Simulation summary

* C12H14N4O2 (space group P21/c), at 3 GPa: LDA computed lowest direct bandgap 3.098 eV
* MgLiVO4 (space group #63), P = 10 GPa: LDA+U computed lowest direct bandgap 3.522 eV; vs experiment: MgLiVO4 (Cmcm) at ambient pressure: band gap = 3.43 eV (powder, UV-Vis diffuse reflectance)
* ZrSe2 (space group #166): N12-SX computed lowest direct bandgap 1.956 eV; vs experiment: ZrSe2 (P-3m1): smallest direct gap = 1.61 eV
* YMoN3 (space group #26): r²SCANh computed lowest direct bandgap 2.557 eV
* NaLiScSbS4 (space group #10): r²SCAN computed lowest direct bandgap 1.745 eV
* ordered GaGeTe0.75S0.25 (space group #6): GW (G0W0@r²SCAN) computed lowest direct bandgap 1.127 eV
* Ca2PbBr6 (space group #12): LDA computed lowest direct bandgap 3.220 eV
* CsMg2Cd2As3 (space group Pmmm): MN12-L computed lowest direct bandgap 0.822 eV
* AuCuSc2O4 (space group P-6m2), at 4 GPa: HSE06 computed lowest direct bandgap 3.094 eV
* HgMgSe2 (space group Cmc21), on the lattice of CdMgSe2: PBEsol computed lowest direct bandgap 0.487 eV
* KHS (space group #26): evGW0@r²SCAN computed lowest direct bandgap 6.144 eV
* C20H14N4 (space group #2), P = 3 GPa: GW (G0W0@r²SCAN) computed lowest direct bandgap 3.560 eV
* ordered Si0.5Sn0.5 (space group #186): HSE06 computed lowest direct bandgap 1.034 eV, G_VRH 44.01 GPa, Young's modulus (Voigt–Reuss–Hill average) 107.8 GPa, elastic stiffness coefficient c11 129.7 GPa, elastic stiffness coefficient c12 38.62 GPa, elastic stiffness coefficient c13 27.10 GPa
* ordered NaAl0.5Ga0.5S2 (space group #82): r²SCAN computed lowest direct bandgap 3.797 eV
* C10H10O4Te2 (space group P-1), at 1 GPa: evGW0@r²SCAN computed lowest direct bandgap 4.955 eV
* zinc-blende SiGe (space group F-43m), at 3 GPa: r²SCANh computed lowest direct bandgap 3.041 eV